AuPd4NiSn2 in Amm2 by GGA-PBEsol -> calculated energy gap 0.00 eV
Li2UI6 in P-31m by HSE -> calculated energy gap 2.57 eV
CaAl2ZrO6 in R3 by HSE -> calculated energy gap 6.18 eV
Rb2PbBe2F8 in R-3m by HSE -> calculated energy gap 7.17 eV
ZnCr2F12 in P-1 by r2SCAN+rVV10 -> calculated energy gap 0.54 eV
natisite-type Na2TiGeO5 by HSE -> calculated energy gap 5.33 eV
FeInF3 in I4/mcm by HSE -> calculated energy gap 2.82 eV
NbSe2Br2 in C2/m by HISS -> calculated energy gap 2.23 eV
CsGeB3O7 in Pna21 by r2SCAN0 -> calculated energy gap 7.98 eV [lab value: band gap = 5.76 eV]
La2GaTe in Cmcm by HSE -> calculated energy gap 0.00 eV
SrPdCuZn in R3m by vdW-DF-cx -> calculated energy gap 0.00 eV
K4CuAuSb2 in C2/m by HSE -> calculated energy gap 1.62 eV
Al3B5N8 in P-6m2 by HSE -> calculated energy gap 3.65 eV
FeAu2Rh in I-4m2, P = 4 GPa by HSE -> calculated energy gap 0.00 eV
CrPd2Au6 in C2/m by HSE -> calculated energy gap 0.00 eV
Na2CdGe2S6 in Cc by r2SCAN0 -> calculated energy gap 4.49 eV
NaLi2AcP2 in P-3m1 by GGA-PBEsol -> calculated energy gap 0.82 eV
Hf2TiZr6Ag3 in Cmmm, (001) plane strained biaxially by -1.5% by r2SCAN+SOC -> calculated energy gap 0.00 eV
Sc6PtCu26Al3 in P-4m2 by r²SCAN -> calculated energy gap 0.00 eV
Sc5MgIr4 in P4/mmm by r²SCAN -> calculated energy gap 0.00 eV
15R-ZnS in R3m, (0001) plane strained biaxially by +3% by r2SCAN+D4 (remark: doubtful: a label or description may not fit the structure that was computed) -> calculated energy gap 2.56 eV [lab value: unstrained ZnS (β (cubic)): band gap = 3.6 eV (direct)]
GdCd4O(BO3)3 in Cm, structure relaxed at the r²SCAN level by r2SCANh -> calculated energy gap 3.48 eV
AgIn5S8 in F-43m by DD-r2SCANH with spin-orbit coupling -> calculated energy gap 1.24 eV [lab value: AgIn5S8 (alloy, Fd-3m): band gap = 1.8 eV (optical absorption)]
Pd14AlSn in P4/mmm by r²SCAN -> calculated energy gap 0.00 eV